Simulation summary

Formula, Symmetry, experimental value, Functional, Result
Be2Sn2As3P, C2, -, r2SCAN, elastic stiffness constant C11 133 GPa; elastic stiffness constant C12 46.7 GPa; elastic stiffness constant C13 31.2 GPa; elastic stiffness constant C22 118 GPa; elastic stiffness constant C23 48.4 GPa; elastic stiffness constant C33 133 GPa
KMgBi, P4/nmm, -, r2SCAN's harmonic phonons, "zero-point renormalization of the band gap at fixed lattice parameters (r2SCAN phonons) -50 meV; band gap renormalization at room temperature (fixed lattice, r2SCAN phonons) -110 meV"
ZrGeO4, I41/a, bulk modulus = 238 GPa (high-pressure angle-dispersive powder X-ray diffraction), r2SCAN, compression modulus 228 GPa
sillenite Bi25FeO40, P23, -, r2SCAN+U, spontaneous magnetization 0.054 T